calcium tungsten oxide (No. 14) / DFT-r2SCAN / cell volume per atom 12.9 Å³/atom; vs experiment: CaWO4 (I41/a): volume 13.03 Å³/atom (diffraction)